| Element | Atomic electron affinity (eV) |
|---|---|
| cadmium (Cd) | unbound |
| lead (Pb) | 0.36 |
| iron (Fe) | 0.15 |
| uranium (U) | 0.31 |
| tantalum (Ta) | 0.33 |
| silver (Ag) | 1.30 |